Measurements on PtS (tetragonal, B17, P42/mmc) find a band gap of 0.64 eV (polycrystal, thermal gap, p-type). According to r2SCAN meta-GGA, PtS [P42/mmc] (no spin) has a calculated least direct gap of 0.79 eV.
At the r2SCAN meta-GGA level, trigonal ordered Zr0.5Ti0.5Nb2 [P-3m1] shows a formation energy of 0.0 eV/atom.
According to r2SCAN meta-GGA, orthorhombic LaRuC2 [Cmcm] has a volume of 14 Å³/atom.
At the r2SCAN+U level, tetragonal LiNi2FeO4 [P4122] shows a density of 5.60 g/cm³ and an energy above competing phases of 5 meV/atom.
At the PET-OMAD-S (machine-learned potential) level, tetragonal ordered Cs0.5Rb0.5I [P4/mmm] shows a bulk modulus of 10 GPa.
According to the Bethe-Salpeter equation (on r2SCAN's bands, from G0W0's gap), orthorhombic cesium metaphosphate (CsPO3) [Pnma] (gap: G0W0) has a calculated photon energy of the first bright exciton (counted from G0W0's gap) of 7.41 eV.
According to r2SCAN meta-GGA, orthorhombic CuCo3GaSe5 [C222] has a volume of 21 Å³/atom.
According to r2SCAN meta-GGA, cubic Ir2BeSi [Fm-3m] has a density of 14.80 g/cm³, an energy above competing phases of 63 meV/atom, a cohesive energy of 6.36 eV/atom and a states at Fermi level of 0.27 per eV per atom.
Experiment gives unstrained C (Fd-3m) a volume of 5.67 Å³/atom (303 K, diffraction). At the RPBE level, cubic diamond (carbon) (+1.6% (001) biaxial strain) shows a volume of 6 Å³/atom.
In the lab, BN (F-43m) shows a band gap of 6.4 eV (zincblende, 300 K, indirect). At the PW91 level, cubic boron nitride (BN) [F-43m] shows a calculated band gap of 4.5 eV.
According to r2SCAN meta-GGA, the (112) surface of orthorhombic Y2Ir2Al [Immm] has a surface energy of 1.4 J/m2.
According to r2SCAN meta-GGA, hexagonal SrTl2 [P63/mmc] has a magnetic moment of 0.0 μB/atom.
At the DFT (PBEsol) level, tetragonal ZrPd2 [I4/mmm] shows a density of states within about 0.2 eV of the Fermi level of 0.620 states/eV per atom and a mean Fermi velocity of 4.072 10⁵ m/s.
According to DFT (PBE), C(N) in rhombohedral Ga2NAs [R3m] (substituted fraction x = 1/7) (remark: doubtful: it includes the strain energy of another functional's geometry) has a substitution energy of 0.9 eV.
At the r2SCAN meta-GGA level, rhombohedral Pt2CuZn [R-3m] (ISPIN = 1) shows a density of 15.72 g/cm³, a cohesive energy of 4.58 eV/atom and a states at Fermi level of 0.17 per eV per atom.
At the r2SCAN meta-GGA level, hexagonal Ba9NiCu2Si15 [P-62m] shows a density of 4.53 g/cm³, an energy above competing phases of 3 meV/atom, a cohesive energy of 4.23 eV/atom and a states at Fermi level of 0.42 per eV per atom.